First-principles data

Cu2MnGeS4 (I-42m) by r2SCAN shifted to the HSE06 gap => computed excess of the optical onset over the energy gap 0.03 eV, direct absorption onset at α = 10 μm⁻¹ 2.76 eV, direct absorption coefficient at 589 nm 4.1 per μm, ideal solar cell efficiency for a 0.5 μm thick absorber with direct absorption only 23.4 %
monolayer Sb2Te3 on Rh(111) by r2SCAN+rVV10 => work per unit area to rigidly separate the interface 2.00 J/m², vertical separation d_z at the interface 2.21 angstrom, contact work function 5.13 eV, vacuum level (VL) shift due to the added sheet -0.642 eV
Sr4HfTi3O12 (Cmmm), electrons by r2SCAN with spin–orbit coupling => maximum power factor divided by relaxation time at 300 K 7.3 ×10¹⁰ W/(m K² s), maximum power factor divided by relaxation time at 600 K 17 ×10¹⁰ W/(m K² s), maximum power factor divided by relaxation time at 900 K 36 ×10¹⁰ W/(m K² s)
UCdNa4O6 (C2/m, #12) by r²SCAN => average partial charge on sodium by Bader partitioning 0.87 e, average partial charge on cadmium by Bader partitioning 1.24 e, average partial charge on uranium by Bader partitioning 2.89 e, average partial charge on oxygen by Bader partitioning -1.27 e
In2NP (Pmn21) by PBEsol => lowest zone-centre optic mode frequency (negative when imaginary) 44.69 cm-1
FeAlO5P (100) (P21/c, #14), terminated by Fe over O by r2SCAN+U => surface formation energy 0.81 J/m²
Ir5Mg2B2As (P4/mbm, #127) by r2SCAN with spin–orbit coupling (remark: The undoped crystal's own electrons and holes change the coefficient by 10 μV/K or more up to 10²¹ per cm³ at 300 K, up to 10²¹ at 600 K and up to 10²¹ at 900 K, and the second set's often at heavier doping and lower temperature too. Those values, of which some even have their sign reversed, hang on the overlap, and on giving electrons and holes the same relaxation time. r2SCAN can close a real gap) => intrinsic a-axis thermopower at 300 K -7 μV/K, intrinsic a-axis thermopower at 600 K -11 μV/K, intrinsic a-axis thermopower at 900 K -10 μV/K, intrinsic c-axis thermopower at 300 K -1 μV/K, intrinsic c-axis thermopower at 600 K -3 μV/K, intrinsic c-axis thermopower at 900 K -4 μV/K
URb5Te5 (C2/m, #12) by r2SCAN+rVV10 => E_hull 101 meV/atom, crystal binding energy relative to isolated atoms 3.14 eV/atom, D_calc 4.27 g/cm3, heat of formation with spin-orbit effects included -1.090 eV/atom
CsHoZnTe3 (Cmcm), Zr on Ho's site by HSE06 (remark: 4f levels left out) => (+/0) level relative to the valence band maximum 1.14 eV, (+/0) level's depth below the conduction band minimum 0.93 eV, (0/−) level relative to the valence band maximum 1.99 eV, (0/−) level's depth below the conduction band minimum 0.08 eV
Ir5MoMg2B2 (P4/mbm, #127) by r²SCAN => computed bandgap energy 0.00 eV
YCuS2 (P2/m) by PET-OMAD-S (machine-learned potential) => lowest zone-centre optic mode frequency (negative when imaginary) 92.36 cm-1
MnPtO4 (P21212), wavelength: 193 by HSE06 with independent particles, at long wavelengths => HSE06 independent-particle refractive index in the long-wavelength limit 2.77, static-limit birefringence Δn(0) at the HSE06 independent-particle level 0.117
Ca12Co7ScO24 (C2) by r2SCAN+U => E_hull 36 meV/atom, D_calc 4.43 g/cm3
Fe8NbZr3 (R3m, #160) by r²SCAN => bulk modulus B_0 143 GPa
C2H4AlCl4Cu (Pna21, #33) by r2SCAN+rVV10 => enthalpy of formation -0.77 eV/atom
monoclinic HfO2 (P21/c, #14), hafnium vacancy by HSE06 (remark: v_Hf(+1) can rearrange into a lower defect; the host may rearrange around v_Hf(+1); a lower state of v_Hf(+1) may be missing) => total magnetisation (charge state +1) 1 μB
InNiSc2 (P4/mmm, #123) by r²SCAN => average partial charge on scandium by Bader partitioning 1.43 e, average partial charge on nickel by Bader partitioning -1.69 e, average partial charge on indium by Bader partitioning -1.17 e
Y2O2Se (P-3m1, #164) by HSE06 => electronic dielectric constant 4.88, RI 2.21, birefringence magnitude 0.007, below-bandgap Fresnel reflectance 0.142, electronic part of the polarisability (α_el) 11.6 Å³ per formula unit
amorphous La0.61Si0.39O1.695 by r²SCAN (remark: a learned potential made the glass) => static k value 16.102
AgCuPS4 (I-4), -3% biaxial strain in the (001) plane by PBEsol (remark: without LO-TO splitting) => highest phonon wavenumber at q = 0 (without LO–TO splitting) 522 cm-1
GeS2 (P42/nmc, #137) by r2SCAN+rVV10 and r2SCAN => Raman shift Δν̃ of the most intense peak 356 cm-1, percent of the area under the Raman spectrum due to the strongest band 68, Raman efficiency of the strongest peak 3300 ×10⁻⁹ per cm per sr, combined scattering efficiency of all Raman-active modes 4900 ×10⁻⁹ per cm per sr, average high-frequency dielectric constant ε_∞ 5.63
WCaO4 (I41/a, #88), +2.25% shear strain between [001] and [110] by PBEsol => lowest zone-centre optic mode frequency (negative when imaginary) 76.19 cm-1, one-third of the trace of the high-frequency dielectric tensor 3.931, directionally averaged long-wavelength refractive index 1.983 [experiment: unstrained WCaO4 (scheelite, I41/a): electronic permittivity = 3.75 (along c), refractive index = 1.918 (at 589 nm)]
PuCrMgO6 (P-31c, #163) by r2SCAN+U => electric field gradient V_zz at Mg 0.33 ×10²¹ V/m², Mg quadrupolar asymmetry parameter η_Q 0.00, Mg quadrupolar coupling constant C_Q (absolute value) 1.57 MHz, highest Mg NQR frequency 0.472 MHz, electric field gradient V_zz at Cr 1.32 ×10²¹ V/m², Cr quadrupolar asymmetry parameter η_Q 0.00
TaLi3O4 (Pmn21, #31) by r²SCAN => average volume per atom 11.2 Å³ per atom [experiment: TaLi3O4 (C2/c): volume = 9.39 Å³/atom (diffraction)]